HSE06 gives Cs2Te3 (Cmc21) a theoretical energy band gap of 1.26 eV.

HSE06 predicts that Cs3RbNp2Te6 (C2/m) has a theoretical energy band gap of 1.00 eV.

r2SCAN predicts that Au$_{3}$AsS$_{3}$ (R3c) has a theoretical energy band gap of 1.82 eV.

r2SCANh predicts that In$_{5}$SnIrSi$_{2}$O$_{8}$S (I4) has a theoretical energy band gap of 2.19 eV.

r2SCANh predicts that NaNbO3 (P4mm) has a theoretical energy band gap of 2.98 eV. In experiments on NaNbO3 (Pbcm), the band gap is 3.4 eV (approximate typical value).

HISS predicts that Ta$_{2}$ZrCN$_{2}$ (Pm) has a theoretical energy band gap of 0.00 eV.

HSE06 gives barium rhodium zirconium oxide (Ba$_{4}$Rh$_{3}$ZrO$_{12}$) (R-3m) a theoretical energy band gap of 0.00 eV.

PBEsol gives BaMgCu intermetallic (P4/nmm) (biaxial ε$_{∥}$ = -1%, (001) plane) a theoretical energy band gap of 0.00 eV.

BEEF-vdW gives ZrTeHBr (R3m) (using the ZrTeHI cell parameters) a theoretical energy band gap of 1.58 eV.

r2SCANh predicts that lithium niobium oxide (LiNb$_{2}$O$_{5}$) (P1) has a theoretical energy band gap of 1.14 eV.

HSE06 gives rubidium lanthanum neptunium sulfide (Rb$_{3}$La$_{2}$NpS$_{6}$) (C2/m) a theoretical energy band gap of 2.12 eV.

HSE06 gives C$_{6}$H$_{12}$N$_{4}$OS (P-1) a theoretical energy band gap of 3.64 eV.

HSE06 predicts that the ordered Ta$_{0.6}$Nb$_{0.4}$C(001) surface (Immm) (15.7 Å thin film) has a theoretical energy band gap of 0.00 eV.

HSE06 predicts that C$_{11}$H$_{16}$Cl$_{2}$N$_{2}$OPdS (P-1) has a theoretical energy band gap of 3.52 eV.

HSE06 predicts that Mn2IrO6 (Pnnm) has a theoretical energy band gap of 0.70 eV.

OFR2 predicts that Ga$_{4}$Al$_{3}$P$_{2}$As$_{5}$ (Imm2) (at 3 gigapascals) has a theoretical energy band gap of 1.45 eV.

B3LYP predicts that KAg$_{2}$PS$_{4}$ (I-42m) has a theoretical energy band gap of 2.68 eV. When it is measured, the optical gap is 2.92 eV (at an unstated temperature, from a Tauc plot).

HSE06 predicts that nickel vanadium selenide (Ni$_{3}$V$_{2}$Se$_{8}$) (Pbam) has a theoretical energy band gap of 0.63 eV.

HSE06 gives silver scandium titanium selenide (Ag$_{3}$Sc$_{3}$TiSe$_{8}$) (R-3m) a theoretical energy band gap of 1.16 eV.

r2SCANh predicts that ZrTa$_{7}$V$_{7}$WO$_{40}$ (P1) has a theoretical energy band gap of 3.52 eV.

HSE06 predicts that Cu(HSeO$_{3}$)$_{2}$·2H$_{2}$O (P2$_{1}$/c) has a theoretical energy band gap of 4.05 eV.

HSE06 predicts that Tl2Zn2CrSe4 (C2/m) has a theoretical energy band gap of 1.60 eV.

HSE06 gives BaTiO3 (C2/m) a theoretical energy band gap of 5.41 eV. Experiment gives BaTiO3 (perovskite, P4mm) a band gap of 3.22 eV.

r2SCAN predicts that scheelite-type BaMoO$_{4}$ (I4$_{1}$/a) has a theoretical energy band gap of 4.51 eV. Experimentally, it has an optical gap of 4.5 eV (scheelite, powder, ball-milled 5 h at 500 rpm, crystallite size 24 nm, UV-Vis absorption).